| compound | unit-cell volume, experimental |
|---|---|
| La2Rh7 (Ce2Ni7 type, P63/mmc, 36 atoms per cell, X-ray diffraction) | 634.7 Å³, or 17.63 Å³ per atom |
| C18H18N4NiO6 (P-1, Z = 1, 295 K, diffraction) | 450.4 Å³, or 9.58 Å³ per atom |